DFT-r2SCAN gives LiIO2F2 (Cmcm, orthorhombic) an energy separation between the two highest valence bands of 0.00 eV.
DFT-r2SCAN predicts that YMgGe (Pnma) has a modulus of elasticity in shear of 50.8 GPa, a Young's modulus E of 123 GPa, a Poisson's ratio (μ) of 0.21, a mass density of 4.67 g cm⁻³, a bulk modulus (K) of 70.5 GPa and a universal anisotropy of 0.23.
DFT-r2SCAN gives Ga5CoSc3 (P-62m, hexagonal) an E_form of -0.7 eV/atom.
DFT (LDA) gives hcp Ru (P6_3/mmc, hexagonal) (+2.25% shear strain between [1-100] and [0001]) a density of electronic states g(E) within roughly 0.2 eV on either side of the Fermi level of 0.782 states/eV per atom, a ⟨vF⟩ of 6.685 10⁵ m/s, an E_strain of 4.496 meV per atom and a shearing stress (τ) of 4.871 GPa.
HSE06 on a learned potential's paths predicts that O migration by the vacancy mechanism in Gd2Sn2O7 (Fd-3m) (charge: -2, path: the easiest) has an E_mig of 0.77 eV.
DFT-r2SCAN gives WZrBaO6 (P-31c, trigonal) (at 600 K) a single-grain lattice thermal conductivity κl (a axis, 100 nm grain) of 1.5 W/(m K), a lattice contribution to the thermal conductivity along b within one grain of size 100 nm of 1.5 W/(m K) and a κL along c in a single 100 nm grain of 0.85 W/(m K).
DFT-r2SCAN gives NiLuGe2 (Cmcm, orthorhombic) a superconducting gap Δ of 0.14 meV, a spread in the pairing gap Δ of 89 %, a λL of 51 nm, a coherence length of 660 nm, an electronic heat capacity coefficient renormalised by electron-phonon coupling of 5.1 mJ/(K² mol of formula units) and an electronic density of states N(EF) for both spin directions of 0.36 per eV per atom.
r²SCAN+rVV10 with HSE06 band edges gives CsAu(110) (Pm-3m) grown on Ag3PO4(110) (P-43n) a barrier height for holes going from CsAu to Ag3PO4 of 1.22 eV and a barrier height for electrons going from Ag3PO4 to CsAu of 0.52 eV.
DFT-PBEsol predicts that CsPbCO3F (P-6m2) (+1.5% biaxial strain in the (0001) plane) has a lowest optical phonon frequency at Γ (imaginary shown as negative) of 24.27 1/cm.
DFT-r2SCAN predicts that AuP2O6 (C2/c, monoclinic) has an effective mass of electrons at an angle of 23° to [101] of 26 m_0 and an effective mass of electrons along the crystallographic b axis of 30 m_0.
DFT-r2SCAN gives In5Pt2Zr4 (P2/m, monoclinic) an E_form of -0.7 eV/atom.
DFT-r2SCAN gives BaAsO3 (P1, triclinic) a theoretical E_gap of 4.0 eV.
optPBE-vdW gives Sn2Au2MgSr (P-3m1, trigonal) (on the lattice of SrMgAu2Ga2) a density of electronic states g(E) within roughly 0.2 eV on either side of the Fermi level of 0.381 states/eV per atom.
r²SCAN+rVV10 predicts that C11H10O2 (P-1, triclinic) has an energy above hull (E_hull) of 161 meV per atom, an energy of cohesion of 5.15 eV/atom and a mass density of 1.43 g cm⁻³.
r²SCAN+rVV10 predicts that CH7N5O3 (P-1, triclinic) has an effective hole mass 10° away from the [101] direction of 13 m_0, an effective hole mass 14° away from the [011] direction of 21 m_0 and an effective hole mass 12° away from the [110] direction of 32 m_0.
r²SCAN shifted to the HSE06 gap predicts that Ti2Sr3O5F4 (I4/mmm, tetragonal) has a RI at 589 nm (polarization ⊥ c) of 2.09 and a refractive index for 589 nm light polarised parallel to the c-axis of 1.90.
r²SCAN+rVV10 gives Na2(NH3)H2 (Cm) a CB effective mass mn* within the layers of 1.5 m_0, a me* (DOS) of 1.8 m_0, an effective DOS Nc (T = 300 K) of 6.2e+19 per cm³, an energy separation to the next conduction band of 1.53 eV, a valence-band hole effective mass of 1.6 m_0 and an in-plane hole mass of 1.8 m_0.
DFT-HSE06 gives Pb2Fe (Fmmm, orthorhombic) a mean atomic volume of 24 Å^3/atom.
DFT-r2SCAN gives Ca3AgGa3Si2 (P-62m) a mean atomic volume of 20 Å^3/atom.
DFT-HSE06 gives MnSb4O12 (P1, triclinic) a theoretical E_gap of 3.0 eV.
r²SCAN+U predicts that LaMnCrO6 (P-31c) has a modulus of elasticity in shear of 54.2 GPa, a Young's modulus E of 146 GPa, a Poisson's ratio (μ) of 0.34, a mass density of 5.17 g cm⁻³, a bulk modulus (K) of 150 GPa and a universal anisotropy of 1.8.
DFT-HSE06 predicts that the (010) surface of Sc2S2Te (Immm) (12.6 Å film) has a theoretical E_gap of 1.9 eV.
In the lab, GaSb (F-43m) shows a formation enthalpy of -41.9 kJ/mol, or -0.217 eV per atom. optB88-vdW gives zinc-blende GaSb an E_form of -0.2 eV/atom.
r²SCAN+rVV10 predicts that Mn3Rb2S4 (Ibam, orthorhombic) (at 300 K) has a phononic part of the thermal conductivity for heat flow along the crystallographic a axis of 2.2 W/(m K), a lattice thermal conductivity κl in the b direction of 1.9 W/(m K) and a c-axis lattice thermal conductivity of 1.5 W/(m K).